SrSiN2 (I-42d) was studied in DFT (r2SCAN), where its lowest optical phonon at the zone centre (negative if imaginary) equals 142.0 cm⁻¹.

YMnF5 (C2/c, #15) was studied in r²SCAN+U, where its isochoric specific heat at 298 K equals 0.638 J/(g K).

C<sub>2</sub>NbTh (R-3m, rhombohedral) was studied in DFT-PBEsol, where its logarithmic mean energy of the phonons that couple equals 28.6 meV, its London penetration depth without defects equals 51 nm, its coherence length without defects equals 107 nm, its spread of the superconducting gap over the Fermi surface equals 28 % and its product of λ and the phonons' mean square energy equals 1016 meV².

Holes in CaGe(PO4)2 (C2/c) was studied in HSE06+SOC, where its highest power factor over relaxation time (300 K) equals 8.3 ×10¹⁰ W/(m K² s), its highest power factor over relaxation time (600 K) equals 21 ×10¹⁰ W/(m K² s) and its highest power factor over relaxation time (900 K) equals 28 ×10¹⁰ W/(m K² s).

Within DFT (r2SCAN), AsBeO<sub>4</sub>Rb (Pna2<sub>1</sub>, orthorhombic) is found to have a mean electron effective mass of 0.52 m_e.

Within RPBE, Zn2PN3 (Cmc21) is found to have a volume of 11.0 Å³/atom.

Within DFT (LDA), NbS<sub>2</sub>Se<sub>2</sub>Sn (P-1, triclinic) is found to have a density of states within about 0.4 eV of the Fermi level of 0.390 states/eV per atom.

Within DFT (r2SCAN), Zr3TiRh4 (P4/mmm) is found to have a resistivity times mean free path along worst axis of 10.0 ×10⁻¹⁶ Ω m².

Within hybrid DFT (HSE06), a silicon self-interstitial next to gallium on a lattice site in diamond cubic silicon (remark: Ga_Si–Si_i(+1) has rearranged away from the named sites) is found to have a binding energy (positive if they attract) (Ga_Si(-1) + Si_i(+2) → Ga_Si–Si_i(+1)) of 1.76 eV.

Within DFT (r2SCAN), AlPd<sub>2</sub>SbTi<sub>2</sub> (I-42d, tetragonal) is found to have a mean Bader basin volume (Ti) of 11.4 Å³, a mean Bader basin volume (Pd) of 26.6 Å³, a mean Bader basin volume (Al) of 10.2 Å³ and a mean Bader basin volume (Sb) of 25.7 Å³.

Fe<sub>8</sub>Nb<sub>3</sub>Y (P3m1, trigonal) was studied in r²SCAN+SOC, where its magnetic anisotropy constant equals -0.48 MJ/m³, its magnetic anisotropy energy equals -0.065 meV per magnetic atom and its spin magnetisation equals 1.11 T.

cubic lutetium dihydride (under +3% shear between [001] and [110]) was studied in hybrid DFT (HSE06) (remark: without LO-TO splitting), where its highest zone-center phonon frequency equals 1230 cm-1. In the lab, unstrained LuH2 (Fm-3m) shows a highest zone-centre phonon of 1200 cm⁻¹ (powder, Raman spectroscopy).

Within r²SCAN+rVV10, C<sub>12</sub>H<sub>12</sub>CdI<sub>2</sub>N<sub>2</sub> (C2/c, monoclinic) is found to have a field gradient Vzz (N) of -7.39 ×10²¹ V/m², a field gradient's asymmetry (N) of 0.14, a quadrupole coupling size (N) of 3.65 MHz, a highest NQR line (N) of 2.87 MHz, a field gradient Vzz (Cd) of 12.0 ×10²¹ V/m² and a field gradient's asymmetry (Cd) of 0.43.

P4/nmm SnO(001) on P-43m Cu3TaS4(100) was studied in r²SCAN+rVV10 with HSE06 band edges, where its valence offset (film less substrate) equals 1.08 eV and its conduction offset (film less substrate) equals -1.52 eV.

Within hybrid DFT (HSE06), AgGaMg<sub>2</sub>S<sub>4</sub> (Pmn2<sub>1</sub>, orthorhombic) is found to have a theoretical band gap of 3.46 eV.

Within r²SCAN with HSE06 band edges, an antimony-for-germanium substitution in barium orthogermanate (P2<sub>1</sub>/c, monoclinic) is found to have a transition level above valence band (+1/-1) of 3.39 eV, a transition level below conduction band (+1/-1) of 2.44 eV, a transition level above valence band (-1/-2) of 5.20 eV, a transition level below conduction band (-1/-2) of 0.63 eV and a transition level above valence band (-2/-3) of 5.59 eV.

Within DFT (r2SCAN), CaPdCu4 (F-43m) is found to have an interband ε2 (0.5 eV) of 4.6, an interband ε2 (0.75 eV) of 47, an interband ε2 (1 eV) of 89, an interband ε2 (1.25 eV) of 39, an interband ε2 (1.5 eV) of 18 and an interband ε2 (2 eV) of 14.

Within DFT (r2SCAN), BaUO2(PO4)F (P2_1/c, #14) (remark: without LO-TO splitting) is found to have a highest zone-center phonon frequency of 1142 cm-1.

Pt(001) on HfO2(101) (tetragonal zirconia structure) was studied in r²SCAN+rVV10 with HSE06 band edges, where its electron barrier equals 3.14 eV. In experiments on Pt on HfO2, the Schottky barrier for electrons is 3.3 eV (film, from band gap minus valence band offset, XPS).

Within DFT (r2SCAN), Au<sub>8</sub>Cr (I4/mmm, tetragonal) is found to have a colour CIELAB (L*) of 82, a colour CIELAB (a*) of 4, a colour CIELAB (b*) of 12 and a colour CIELAB (C*) of 13.

Within r²SCAN shifted to the HSE06 gap, CrNa<sub>3</sub>Se<sub>6</sub>V<sub>2</sub> (C2/m, monoclinic) is found to have a refractive index at long wavelengths of 3.05, an electronic permittivity of 9.28, a refractive index at 589 nm of 2.65, a birefringence at long wavelengths of 0.792, a birefringence at 589 nm of 0.178 and an onset of direct absorption at 1 per μm of 1.18 eV.

LaZrNi2 (P4/mmm) was studied in DFT (r2SCAN), where its interband ε2 (0.5 eV) equals 45, its interband ε2 (0.75 eV) equals 40, its interband ε2 (1 eV) equals 28, its interband ε2 (1.25 eV) equals 27, its interband ε2 (1.5 eV) equals 19 and its interband ε2 (2 eV) equals 17.

Within r²SCAN+rVV10, I<sub>2</sub>O<sub>18</sub>S<sub>5</sub> (C2/c, monoclinic) is found to have a field gradient Vzz (I) of -211 ×10²¹ V/m², a field gradient's asymmetry (I) of 0.13, a quadrupole coupling size (I) of 3512 MHz and a highest NQR line (I) of 1050 MHz.

O<sub>12</sub>PuTm<sub>6</sub> (R-3, rhombohedral) was studied in hybrid DFT (HSE06) (remark: 4f levels left out), where its theoretical least direct gap equals 2.73 eV.

AsRh<sub>2</sub> (P4/nmm, tetragonal) was studied in DFT (r2SCAN), where its formation energy equals -0.36 eV/atom.

the lanthanum(111)/yttrium fluoride (001) interface was studied in r²SCAN+rVV10 with HSE06 band edges, where its electron barrier equals 2.55 eV.

Within MACE-MPA-0 (machine-learned potential), BaMn<sub>2</sub>Sb<sub>2</sub>Sn<sub>2</sub>Sr (Amm2, orthorhombic) is found to have a shear modulus (Hill average) of 16.45 GPa, a Young's modulus (Hill average) of 43.78 GPa, a highest zone-centre vibration of the computed cell of 219.4 cm⁻¹, an energy of mixing from BaMnSnSb and SrMnSnSb in the Cmcm structure of 2.086 meV/atom, a Poisson's ratio (Hill average) of 0.331 and a longitudinal speed of sound in a polycrystal of 3.293 km/s.

Au<sub>2</sub>Te<sub>3</sub>Zr (C2/m, monoclinic) was studied in r²SCAN+rVV10, where its mean Bader basin volume (Au) equals 24.4 Å³, its mean Bader basin volume (Zr) equals 14.7 Å³ and its mean Bader basin volume (Te) equals 33.0 Å³.

vanadium(110) on top of cubic cadmium selenide (110) was studied in r²SCAN+rVV10 (remark: this method failed a lab check: work of separation), where its work of separation equals 2.33 J/m².

Within DFT-PBEsol, CoIrSc<sub>2</sub> (Fm-3m, cubic) is found to have a volume of 15.5 Å³/atom.

Te_Si substitutional impurity at the TiSi(111)∥Si(001) interface (areal density 1.12 × 10¹⁴ cm⁻²) was studied in DFT (r2SCAN) (remark: a lone dopant may differ; an idealized interface; this method failed its lab check), where its segregation energy (from the interior of Si) equals -1.86 eV and its partition energy (inside TiSi less inside Si) equals 0.37 eV.

Mn<sub>3</sub>Nb<sub>2</sub>V (P4/mmm, tetragonal) (lattice fixed to that of TaNb<sub>2</sub>Mn<sub>3</sub>) was studied in DFT-PBEsol, where its lowest optical phonon at the zone centre (negative if imaginary) equals 92.76 cm⁻¹.